Calculated properties

When intermetallic HfNbNi2 (R-3m, no. 166) is calculated with DFT-r2SCAN, the volume is 14.8 Å³ per atom.
When magnesite (CMgO3) (R-3c, no. 167) (at 10 GPa) is calculated with DFT-r2SCAN, the C33 is 214.8 GPa, the C44 is 80.54 GPa, the Hill-averaged Poisson ratio is 0.273, the isotropic aggregate V_P is 9.367 km/s, the speed of sound (shear waves, polycrystal) is 5.233 km/s and the Θ_D (elastic) is 847.0 K. In experiments on CMgO3 (R-3c) at ambient pressure, the C44 is 54.8 GPa (ultrasonic), the Poisson's ratio is 0.25 and the Debye temperature is 746.8 K (single crystal, 298 K, from elastic constants, Hill average from single-crystal elastic constants, ultrasonic pulse). In experiments on CMgO3 (calcite type, R-3c) at ambient pressure, the longitudinal speed of sound is 8.241 km/s (298 K, Hill average from measured single-crystal stiffnesses, ultrasonic pulse). In experiments on CMgO3 (magnesite, R-3c) at ambient pressure, the C33 is 156 GPa and the transverse speed of sound is 4.75 km/s.
When W2CoB2 (tungsten cobalt boride) (Immm, no. 71) is calculated with PBEsol with spin–orbit coupling, the critical temperature T_c (Coulomb pseudopotential μ* = 0.10) is 0.22 K and the critical temperature T_c (Coulomb pseudopotential μ* = 0.16) is 0.00 K.
When AgZnRhF6 (P-31c) is calculated with DFT-r2SCAN, the strongest IR peak position is 488 cm^-1, the integrated molar absorption coefficient of the strongest IR band is 717 km/mol, the total IR intensity is 1784 km/mol and the highest polar longitudinal optical phonon frequency is 551 cm^-1.
When Mg2P2Se6 (R-3, no. 148) is calculated with r²SCAN+rVV10, the magnesium phonon band centre is 216 cm^-1, the phosphorus phonon band centre is 386 cm^-1 and the selenium phonon band centre is 141 cm^-1.
When valence-band holes in Cs2HgF4 (cesium mercury fluoride) (I4/mmm, no. 139) is calculated with r²SCAN with spin–orbit coupling, the Seebeck coefficient S at T = 300 K and doping concentration 1e+18 cm⁻³ is 580 μV/K, the Seebeck coefficient S at T = 300 K and doping concentration 1e+19 cm⁻³ is 383 μV/K, the Seebeck coefficient S at T = 300 K and doping concentration 1e+20 cm⁻³ is 196 μV/K and the Seebeck coefficient S at T = 300 K and doping concentration 1e+21 cm⁻³ is 123 μV/K.
We ran DFT-r2SCAN on glassy Si-Y-Al-O (cation ratio Si:Y:Al = 68:18:14) (remark: a learned potential made the glass) and found that its formation energy E_f is -3.091 eV/atom.
When Br4I2NpTl2 (C2/m, no. 12) is calculated with r²SCAN+rVV10, the hole effective mass at 5° from the normal to the ab plane is 3.7 m₀, the hole mass along the b-axis is 4.7 m₀ and the m_h at 5° to [100] is 6.0 m₀.
We ran DFT-r2SCAN on intermetallic LaMg5Ir2 (Immm, no. 71) and found that its principal EFG component V_zz at the La site is 13.4 ×10²¹ V/m², its magnitude of C_Q(La) is 66.5 MHz and its highest-frequency La NQR line is 14.1 MHz.
We ran r²SCAN with HSE06 band edges on interstitial Ta (Ta_i) in wolframite InO4Ta (remark: further charges may be stable) and found that its zero-phonon line for hole capture in charge state +3 is 3.06 eV, its d_FC (hole capture, initial charge state +3) is 1.04 eV, its mean phonon energy of the q → q + 1 hole-capture transition with q = +3 is 66 meV, its lower bound on the Huang–Rhys factor S for hole capture in charge state +3 is 15.6 and its PL peak position for radiative hole capture by the +3 charge state is 2.02 eV.
We ran r²SCAN+rVV10 on LiTl3In2I6 (lithium thallium indium iodide) (C2/m, no. 12) and found that its ΔE_hull is 45 meV/atom, its E_coh per atom is 2.61 eV/atom, its volumetric mass density is 5.76 g/cc and its ΔH_f (incl. SOC) is -0.670 eV/atom.
We ran DFT-r2SCAN on ZrRe4B5 (zirconium rhenium boride) (Cmcm, no. 63) and found that its bulk modulus K is 310 GPa.
When WSi2 on Si(001), with segregated B is calculated with r²SCAN with HSE06 band edges (remark: this method failed its lab check), the n-type Schottky barrier is 0.61 eV and the p-type Schottky barrier is 0.51 eV.
When C4H6LiN3O6 (P-1, no. 2) is calculated with r²SCAN+rVV10, the valence-band hole effective mass at an angle of 2° to c is 2.9 m₀ and the hole effective mass m_h* at 14° to the [1−10] axis is 32 m₀.
When the interface between iron(110) and O-terminated PdCoO2(0001) (delafossite structure) is calculated with r²SCAN+rVV10, the ideal work of separation is 4.18 J m⁻², the min(W_sep, 2γ_metal) is 4.18 J m⁻², the contact angle θ is 62 ° and the separation between the metal and substrate slabs is 1.74 Å.
When the GaNOZn (110) surface (Pca21, no. 29) (ZnO termination above GaN, from the bulk band edges) is calculated with DFT-r2SCAN, the surface ionization potential is 6.06 eV.
When Tb3NS3 (Pnma) is calculated with G₀W₀@r²SCAN (remark: 4f levels left out), the one-shot GW band gap is 2.58 eV.
When Al2SSe (Cm, no. 8) is calculated with HSE06+D3, the theoretical bandgap is 2.29 eV.
We ran r²SCAN with spin–orbit coupling on electrons as charge carriers in Ca3ZnO4 (calcium zinc oxide) (Pmn21, no. 31) and found that its peak relaxation-time-normalized power factor at 300 K is 2.7 ×10¹⁰ W/(m K² s), its peak relaxation-time-normalized power factor at 600 K is 7.6 ×10¹⁰ W/(m K² s) and its peak relaxation-time-normalized power factor at 900 K is 14 ×10¹⁰ W/(m K² s).
When Y5Cu2Sb (yttrium copper antimonide) (I4/mcm, no. 140) is calculated with DFT-r2SCAN, the resistivity × MFP, worst axis is 27.9 ×10⁻¹⁶ Ω m².
We ran DFT-r2SCAN on YHfFe10 (Pmmm) and found that its μ_0M is 1.60 T and its spin polarization ratio at the Fermi level is -45 %.
We ran DFT-r2SCAN on MgSTe3Zn3 (R3m, no. 160) (on the lattice of CdZn3STe3) (remark: without LO-TO splitting) and found that its highest Γ-point phonon frequency is 318 cm^-1.
We ran DFT-HSE06 on rhombohedral AsI3 and found that its theoretical minimum direct band gap is 3.01 eV.
We ran DFT-r2SCAN on IrO3 (iridium oxide) (P6322, no. 182) and found that its elastic constant C11 is 306 GPa, its elastic constant C12 is 117 GPa, its elastic constant C13 is 150 GPa, its elastic constant C33 is 314 GPa and its elastic constant C44 is 187 GPa.
We ran r²SCAN+rVV10 on C15H14F2N2Si (P-1) and found that its average volume of nitrogen atoms by Bader partitioning is 12.5 Å^3, its average volume of hydrogen atoms by Bader partitioning is 6.3 Å^3, its average volume of silicon atoms by Bader partitioning is 3.6 Å^3, its average volume of carbon atoms by Bader partitioning is 11.3 Å^3 and its average volume of fluorine atoms by Bader partitioning is 16.2 Å^3.
When Ti3Sn2S5Se5 (P3m1) (at 4 GPa) is calculated with rVV10, the lowest optical phonon frequency at Γ (imaginary shown as negative) is 20.87 cm^-1.
When Cl4Cs2O2U (C2/m, no. 12) (+1.5% biaxial strain in the (001) plane) is calculated with DFT-HSE06 (remark: doubtful: the differences between the cells may be largely numerical noise or rounding), the hole effective mass (harmonic mean over directions) is 4.933 m₀.
When Cu6TaO8 (copper tantalum oxide) (I422, no. 97) is calculated with DFT-HSE06, the maximum absolute site-projected moment within Cu spheres is 0.63 μB.
We ran DFT-r2SCAN on intermetallic ZrGaAl (Pnma, no. 62) and found that its n(Zr 4d) per atom summed over filled states is 3.2, its occupied Zr 4d band center relative to the Fermi level is -2.05 eV, its n(Ga 4s) per atom summed over filled states is 1.0, its occupied Ga 4s band center relative to the Fermi level is -7.56 eV, its n(Ga 4p) per atom summed over filled states is 2.4 and its occupied Ga 4p band center relative to the Fermi level is -3.46 eV.
We ran DFT-r2SCAN on tetragonal Ba2O6TaY and found that its barium phonon band centre is 95 cm^-1, its yttrium phonon band centre is 209 cm^-1, its tantalum phonon band centre is 180 cm^-1 and its oxygen phonon band centre is 370 cm^-1.
We ran DFT-r2SCAN on B2GdHO5 (P21/c, no. 14) and found that its formation energy is -2.64 eV/atom.
We ran r²SCAN+U on Ag2FeAlO4 (silver iron aluminum oxide) (P-3m1, no. 164) (at 600 K) and found that its 50% quantile of the κ_L-weighted phonon frequency distribution is 106 cm^-1 and its 90% quantile of the κ_L-weighted phonon frequency distribution is 310 cm^-1.